DFT results

At the r2SCAN level, AlCoFe3Ti3 (Pmm2) shows a V/N of 12.4 Å3/atom.
At the r2SCAN level, TlInCl2 (C2/m) shows a highest hole effective mass in any crystal direction of 2.11 m₀, a hole density-of-states effective mass of 0.94 m₀, an energy separation between the highest and second-highest valence bands at the VBM k-point of 1.12 eV, a minimum splitting between the top two valence bands near the VBM of 0.96 eV and a mean valence-band hole mass parallel to the layers of 0.34 m₀.
At the r2SCAN level, N2SeSr4 (Cmcm) shows an E_f of -1.14 eV/atom.
At the r²SCAN+rVV10 with independent particles and G0W0's gap level, Ba2PBr (R-3m) (gap: G0W0, wavelength: 450, thickness: 500) shows a variation of the optical absorption onset with polarisation of 0.08 eV, an absorption coefficient at 450 nm of 8.87 per μm, a photovoltaic efficiency limit for an absorber thickness of 500 nm of 15.8 % and an ε∞ (IPA) of 5.00.
According to PBE+D4, CdSSeZn (P3m1) has a calculated Eg (direct) of 1.146 eV. Experiment gives Cd0.5Zn0.5S0.5Se0.5 (wurtzite, P63mc) a band gap of 2.43 eV (film, 300 K, optical transmission).
At the PBE level, α-Ti (P63/mmc) shows a V/N of 17.4 Å3/atom. Experiment gives it a volume of 17.66 Å³/atom (diffraction).
At the WC level, AuIn2 (Fm-3m) shows a DOS near EF (about ±0.2 eV) of 0.344 states/eV per atom and a mean carrier speed at the Fermi energy of 11.70 10⁵ m/s.
At the HSE06 level, F6LiNb (Fm-3m) shows a calculated band gap of 7.43 eV.
At the r2SCAN level, Ba4Fe3HfO12 (R3m) (remark: the magnetic order is undecided) shows a net spin moment of 0.05 μB per atom.
At the the study of doping limits (r²SCAN, against HSE06's band edges) level, CsO2Tl (R-3m) shows a p-type doping limit above the VBM of 1.23 eV and an n-type Fermi-level pinning position below the conduction band edge of 0.24 eV.
At the PBE0 level, F4KMgRb (P-6) shows a calculated band gap of 8.83 eV.
According to rVV10, Al4AsB4N7 (Pm) has a D_calc of 2.673 g/cm3, a mean nearest-neighbour distance of 1.605 angstrom, a lattice parameter a of 6.986 angstrom, a cell length b of 2.896 angstrom, a unit-cell edge length c of 9.969 angstrom and an interaxial angle β in the conventional cell of 93.36 degrees.
According to r²SCAN+rVV10, Na3Ni10O20 (P2/m) has a D_calc of 4.34 g/cm3, an energy above the convex hull of competing phases of 4 meV atom⁻¹ and a cohesion energy of 4.50 eV/atom.
At the r²SCAN, of the electrons alone, at long wavelengths level, Li2O15Si7 (Aem2) shows an optical anisotropy Δn of 0.010 and a refraction index of 1.525.
At the PBEsol+DMFT at 600 K level, perovskite CaCrO3 (double counting: following, kelvin: 600) shows a minimum of the magnetic-ion character at the VBM and at the CBM (DMFT, 0 if gapless or if the gap is set by a wide band) of 0.0 %.
According to the static χ⁽²⁾, static, by perturbation theory, HO3RbTe (P-1) has a zero-frequency NLO coefficient d for co-polarized fields, maximized over direction of 0.00 pm/V and a d_powder(ω = 0) of 0.00 pm/V.